Computed values

When Ba3Pd3Pt (space group C2/m, no. 12) is calculated with r2SCAN, the volume is 28.3 Å³ per atom.
We ran SevenNet-0 (machine-learned potential) on Ag6Al5Ti (space group Cmmm, no. 65) (+0.5% biaxial strain in the (001) plane) and found that its volume is 17.0 Å³ per atom.
When RbHgCdF6 (space group F-43m) is calculated with r2SCAN, the volume is 18.2 Å³ per atom.
We ran r2SCAN on O4RuSi (space group I-4, no. 82) and found that its volume is 16.1 Å³ per atom.
Experimentally, Sc2RuIn (P4/mmm) has a volume of 19.23 Å³/atom (293 K, diffraction). When Sc2RuIn (space group P4/mmm) is calculated with r2SCAN, the volume is 19.3 Å³ per atom.
When Ti6PdGaN2 (space group Fm-3m) is calculated with r2SCAN, the volume is 13.7 Å³ per atom.
When Al8AsP3Sb4 (space group C2, no. 5) is calculated with PBEsol, the volume is 24.8 Å³ per atom.
Experimentally, Ge3O9Sb2 (P63/m) has a volume of 14.83 Å³/atom (diffraction). We ran r2SCAN+rVV10 on Ge3O9Sb2 (space group P63/m, no. 176) and found that its volume is 14.7 Å³ per atom.